r²SCAN predicts that monoclinic BiSb$_3$O$_8$ (space group C2, #5) has a lowest zone-center optical phonon frequency (negative if imaginary) of 61.78 cm-1, an ε$_∞$ (isotropic average) of 4.889 and a static refractive index n(0) averaged over directions of 2.211. r2SCAN+rVV10 gives rhombohedral AlCuP$_2$S$_6$ (space group R3, #146) (T/K = 600) a 50% thermal conductivity accumulation frequency at 100 nm grain size of 49 cm-1 and a 90% thermal conductivity accumulation frequency at 100 nm grain size of 106 cm-1. r2SCAN+rVV10 predicts that Fd-3m ZrMo2(111) on P63/mmc MoS2(0001) (remark: this method failed a lab check: work of separation) has a separation work of 2.52 J/m². In experiments on Na3PS4 (P-421c), the volume is 21.44 Å³/atom (300 K, diffraction). PBEsol predicts that tetragonal Na$_3$PS$_4$ (space group P$\bar{4}$2$_1$c, #114) has an atomic volume of 20.9 Å³ per atom.